{"compound": "ordered Sr1.5Ca0.5ReN3", "space_group": "P-3m1", "method": "r²SCAN shifted to the HSE06 gap", "refractive index at long wavelengths": 2.26, "electronic permittivity": 5.11, "refractive index at 589 nm": 2.37, "birefringence at long wavelengths": 0.125, "birefringence at 589 nm": 0.112, "Abbe number": 15}
{"compound": "Cs3 Pb2 S6 U1", "space_group": "C2/m", "method": "r²SCAN+rVV10 shifted to the HSE06 gap", "refractive index at long wavelengths": 2.39, "electronic permittivity": 5.73, "refractive index at 589 nm": 2.57, "birefringence at long wavelengths": 0.189, "birefringence at 589 nm": 0.269, "onset of direct absorption at 1 per μm [eV]": 2.75}
{"compound": "As1 H1 O3", "space_group": "P21/c", "method": "r²SCAN+rVV10 shifted to the HSE06 gap", "refractive index at long wavelengths": 1.67, "electronic permittivity": 2.80, "refractive index at 589 nm": 1.69, "birefringence at long wavelengths": 0.093, "birefringence at 589 nm": 0.096, "Abbe number": 56}
{"compound": "Ac1 Ag1 F8 Hg2", "space_group": "I-4m2", "method": "r²SCAN shifted to the HSE06 gap", "refractive index at long wavelengths": 1.67, "electronic permittivity": 2.79, "refractive index at 589 nm": 1.69, "birefringence at long wavelengths": 0.002, "birefringence at 589 nm": 0.003, "onset of direct absorption at 1 per μm [eV]": 3.61}
{"compound": "La1 Ni1 O6 Po1", "space_group": "C2", "method": "r²SCAN+U shifted to the HSE06 gap", "refractive index at long wavelengths": 2.15, "electronic permittivity": 4.64, "refractive index at 589 nm": 2.27, "birefringence at long wavelengths": 0.205, "birefringence at 589 nm": 0.257, "onset of direct absorption at 1 per μm [eV]": 2.67}
{"compound": "Cl6 Cu1 Os1", "space_group": "C2/m", "method": "r²SCAN+rVV10 shifted to the HSE06 gap", "refractive index at long wavelengths": 2.17, "electronic permittivity": 4.70, "refractive index at 589 nm": 2.29, "birefringence at long wavelengths": 0.186, "birefringence at 589 nm": 0.387, "onset of direct absorption at 1 per μm [eV]": 1.76}
{"compound": "CsZn2SbBr8", "space_group": "R-3", "method": "r²SCAN shifted to the HSE06 gap + SOC", "refractive index at long wavelengths": 2.08, "electronic permittivity": 4.31, "refractive index at 589 nm": 2.19, "birefringence at long wavelengths": 0.011, "birefringence at 589 nm": 0.015, "Abbe number": 12}
{"compound": "trigonal KLiSO4", "experimental value": "KLiSO4 (II, P63): size of the birefringence = 0.0006 (at 546.1 nm); KLiSO4 (P63): refractive index = 1.471 (powder, at 589 nm, in the basal plane, grain immersion in white light)", "method": "r²SCAN shifted to the HSE06 gap", "refractive index at long wavelengths": 1.51, "electronic permittivity": 2.27, "refractive index at 589 nm": 1.52, "birefringence at long wavelengths": 0.000, "birefringence at 589 nm": 0.000, "Abbe number": 87}